Compound, Symmetry, Case, Theory, Remark, Result, expt.
Co2Ge3Te3, "R-3, no. 148", -, r2SCAN+rVV10, -, density-of-states mass of the electrons 1.28 mₑ; electron mass in the lightest direction 0.73 mₑ; electron mass in the heaviest direction 0.78 mₑ; electrons' distance to the next band at their edge 0.00 eV; density-of-states mass of the holes 0.14 mₑ; hole mass in the lightest direction 0.15 mₑ, -
ZrSBr, "Pmmn, no. 59", -, r2SCAN+rVV10, -, net magnetic moment 0.00 μB/atom, -
cubic caesium lead iodide, -, -, r²SCAN, -, electronic permittivity by r2SCAN 5.39, -
MgCd2HgS4, "Cm, no. 8", -, GGA-PBEsol, -, calculated band gap 1.08 eV, -
tellurium dioxide, "P21/c, no. 14", -, r2SCAN+rVV10, -, net magnetic moment 0.00 μB/atom, -
Mg2ZnO3, "I4/mmm, no. 139", "(001) biaxial strain, ε = +1.5%", rigid-ion Morse (force field), -, "energy relative to the unstrained cell 4.043 meV/atom; mean in-plane stress, positive in tension 4.429 GPa", -
Y2SbP, "P4/mmm, no. 123", -, LDA, -, volume 24.8 Å³/atom, -
half-Heusler TiCoSb, F-43m, -1.2% biaxial strain in the (001) plane, GGA-PBEsol, -, lowest optical phonon at the zone centre (negative if imaginary) 233.2 cm⁻¹; mean electronic relative permittivity 19.66; mean lattice thermal conductivity at 300 K 26.60 W/(m K); lattice thermal conductivity across the c axis at 300 K 27.07 W/(m K); lattice thermal conductivity along the c axis at 300 K 25.65 W/(m K); mean lattice thermal conductivity at 300 K with a single isotope of each element 27.26 W/(m K), "unstrained TiCoSb (F-43m): thermal conductivity 25 W/(m K) (300 K), thermal conductivity 12 W/(m K) (300 K); unstrained TiCoSb (half-Heusler, F-43m): thermal conductivity 8.07 W/(m K) (300 K, lattice part, electronic part subtracted by Wiedemann-Franz law)"
gold(III) phosphate, "Ibam, no. 72", -, HSE, -, calculated band gap 2.29 eV, -
AgIrO3, "Cmcm, no. 63", -, r²SCAN, the magnetic order is undecided, largest atomic moment 0.35 μB; magnetisation 0.00 T; size of the spin polarisation at Fermi level 0.0 %; lead of parallel spins over the best other order -2 meV per magnetic atom, -
Hf5C5O2, C2/m, on the lattice of Hf5N5O2, GGA-PBE, -, calculated band gap 0.00 eV, -
ZrCoNiSi2, "I-4m2, no. 119", -, PET-OMat-S (machine-learned potential), -, bulk modulus 167 GPa, -
GaAl3N4, "I-42m, no. 121", -, r²SCAN, doubtful, hole mass (harmonic mean over directions) 0.630 m_e, -
Li3Ni5FeO9, "Imm2, no. 44", -, r2SCAN+U, -, harmonic heat capacity per volume at 298 K by r2SCAN+U 3.80 MJ/(m³·K), -
B1 sodium bromide, -, -, GGA-PBEsol, -, hole mass (harmonic mean over directions) 0.956 m_e; shear modulus (Hill average) 12.12 GPa; Young's modulus (Hill average) 30.62 GPa; elastic constant C11 45.61 GPa; elastic constant C12 9.48 GPa, "shear modulus 11.4 GPa, Young's modulus 29.26 GPa (NaCl structure, polycrystal, 298 K, Voigt-Reuss-Hill average of single-crystal constants, from single-crystal elastic constants), C11 38.7 GPa (rock-salt, single crystal, 293 K), C12 10.29 GPa (300 K)"
AgCuAl, "P3m1, no. 156", -, EAM (force field), -, lowest optical phonon at the zone centre (negative if imaginary) 77.65 cm⁻¹, -
KO3Br, "R3m, no. 160", -, GGA-PBEsol, -, elastic constant C33 23.68 GPa; elastic constant C44 16.39 GPa; Poisson's ratio (Hill average) 0.221; longitudinal speed of sound in a polycrystal 3.498 km/s; transverse speed of sound in a polycrystal 2.094 km/s; elastic Debye temperature 270.1 K, -
Ca3AlN3, Pnma, -, r²SCAN, -, net magnetic moment 0.00 μB/atom, -
KTaS3, "Pnma, no. 62", -, r²SCAN, -, density 3.77 g/cm³; energy above competing phases -23 meV/atom; cohesive energy 4.85 eV/atom, -
Li3CrF4, P4/mmm, -, r2SCAN+U, the magnetic order is undecided, largest atomic moment 3.92 μB; magnetisation 0.03 T; size of the spin polarisation at Fermi level 55 %; lead of parallel spins over the best other order 0.0 meV per magnetic atom, -
Zr2N2Se, "P63/mmc, no. 194", -, r²SCAN, -, density-of-states mass of the electrons 0.72 mₑ; electron mass in the lightest direction 0.35 mₑ; electron mass in the heaviest direction 0.78 mₑ; electrons' distance to the next band at their edge 0.74 eV; density-of-states mass of the holes 0.49 mₑ; hole mass in the lightest direction 0.36 mₑ, -
FeNi2Ir, "P4/mmm, no. 123", -, GGA-PBE, -, anisotropy field in PBE 10.3 T; magnetic hardness κ in PBE 2.14; bound on the energy product in PBE 254 kJ/m³; magnetisation μ0M in PBE 1.13 T, -
Heusler Ru2NbGa, "Fm-3m, no. 225", -, r²SCAN, -, density 10.38 g/cm³; cohesive energy 6.05 eV/atom; states at Fermi level 0.043 per eV per atom, -
H–Si–O–Si(NH)–OCH3 dimers, -, -, GGA-PBE, -, strain and crowding energy 0.77 eV per dimer; ionisation energy 4.00 eV, -
LaPt, "Fm-3m, no. 225", -, GGA-PBE, -, formation energy -1.13 eV/atom, "LaPt (Cmcm): formation enthalpy -199 kJ/mol (298 K, high temperature calorimetry)"
pyrite-type magnesium peroxide, -, -, HSEsol, -, calculated least direct gap 6.74 eV; density 3.39 g/cm³; energy above competing phases 119 meV/atom, "density 3.3 g/cm³; MgO2 (Pa-3): optical gap 4.41 eV (nanostructure, UV-Vis absorption)"
Cr5S7Cl, "R3m, no. 160", -, GGA-PBE, -, density 3.73 g/cm³; energy above competing phases 76 meV/atom; cohesive energy 4.04 eV/atom, -
Li3BP2O8, "P-1, no. 2", -, Boltzmann equation in r2SCAN, -, "share of the lattice thermal conductivity that is tunnelling between modes at 300 K by the Boltzmann equation in r2SCAN 20 %; mean lattice thermal conductivity in r2SCAN at 300 K 3.4 W/(m K); ratio of the best direction's lattice thermal conductivity to the worst's at 300 K by the Boltzmann equation in r2SCAN 1.87; lattice thermal conductivity in its worst direction at 300 K by the Boltzmann equation in r2SCAN 2.39 W/(m K); mean width of the phonons, as a share of their frequency, in r2SCAN at 300 K 3.6 %", -
CeRhSi, Pnma, -, r²SCAN, -, largest atomic moment 0.75 μB, -
PbTeO3, P41, -, r²SCAN, -, density 7.37 g/cm³; energy above competing phases -10 meV/atom; cohesive energy 3.94 eV/atom, "PbTeO3 (plumbotellurite, α, orthorhombic): density 7.2 g/cm³"
potassium chromite, "Cmcm, no. 63", -, r2SCAN+rVV10, -, largest atomic moment 2.17 μB; magnetisation 0.00 T; lead of parallel spins over the best other order -51.2 meV per magnetic atom, -
NdPbSb2, "Pmmn, no. 59", without spin polarization, r2SCAN+rVV10, -, density 8.00 g/cm³; states at Fermi level 0.25 per eV per atom, -